Simulation summary

r2SCAN+rVV10 run on HfNbSe2Te2 (P-3m1) finished: mean atomic volume = 26.2 Å³ per atom
HSE06+D3 run on Al finished: mean atomic volume = 15.4 Å³ per atom; vs observed: volume = 16.60 Å³/atom (diffraction)
r2SCAN run on Zn2Hg4Se5Te (P3m1, no. 156), +2% biaxial strain in the (10-10) plane finished: mean atomic volume = 28.7 Å³ per atom
PBEsol run on La3Ag2NiGa2Sn (Ima2, no. 46) finished: mean atomic volume = 22.3 Å³ per atom
r2SCAN run on Ca8Ga8O19 (Cm) finished: mean atomic volume = 12.3 Å³ per atom
EAM (force field) run on Cu5Ni3 (Cmmm, no. 65) finished: mean atomic volume = 11.5 Å³ per atom
PBEsol run on Si3GeC6 (Cm) finished: mean atomic volume = 10.0 Å³ per atom
r2SCAN run on CsRbH2I4 (I422) finished: mean atomic volume = 40.8 Å³ per atom
PBEsol+D3 run on CsCl-type PbS finished: mean atomic volume = 22.4 Å³ per atom; vs observed: PbS (Fm-3m): volume = 25.86 Å³/atom (120 K, diffraction)
r2SCAN+rVV10 run on CoTi2Ge2 (P4/mbm, no. 127) finished: mean atomic volume = 14.5 Å³ per atom
GFN1-xTB (tight binding) run on wurtzite InP (P63mc), -0.8% biaxial strain in the (10-10) plane finished: mean atomic volume = 26.5 Å³ per atom; vs observed: unstrained InP (F-43m): volume = 25.27 Å³/atom (diffraction)
r2SCAN run on Sc2CrCo5B2 (P4/mbm, no. 127) finished: mean atomic volume = 11.2 Å³ per atom
r2SCAN run on YCo2Zn4 (I4/mmm) finished: mean atomic volume = 14.7 Å³ per atom
r2SCAN+U run on Na3Fe(BO3)(PO4) (P21/m) finished: mean atomic volume = 11.6 Å³ per atom
r2SCAN run on Ca2Ni4PdAs3 (P-4m2, no. 115) finished: mean atomic volume = 16.1 Å³ per atom
PET-MAD-S 1.6+D3(BJ) (machine-learned potential) run on CSe2 (Cmce), at 2 GPa finished: mean atomic volume = 24.0 Å³ per atom
r2SCAN+rVV10 run on C12H17NO5S (P-1, no. 2) finished: mean atomic volume = 8.7 Å³ per atom
r2SCAN+rVV10 run on TiAsS4 (P2/m, no. 10) finished: mean atomic volume = 20.1 Å³ per atom
HSE06 run on Mg2Zn7InSbTeO16 (C2221, no. 20) finished: mean atomic volume = 11.4 Å³ per atom
r2SCAN+rVV10 run on KTlSiTe2S (C2/m, no. 12) finished: mean atomic volume = 32.5 Å³ per atom
r2SCAN run on Zr2In (P63/mmc) finished: mean atomic volume = 22.4 Å³ per atom
r2SCAN run on Ba6Au2In (Immm, no. 71) finished: mean atomic volume = 42.7 Å³ per atom
r2SCAN+D3(BJ) run on AgAlTe2 (I-42d, no. 122), -1.6% biaxial strain in the (110) plane finished: mean atomic volume = 29.7 Å³ per atom; vs observed: unstrained AgAlTe2 (I-42d): volume = 29.31 Å³/atom (diffraction)
r2SCAN run on LaZn (Cmcm, no. 63) finished: mean atomic volume = 26.9 Å³ per atom; vs observed: LaZn (Pm-3m): volume = 26.37 Å³/atom (diffraction)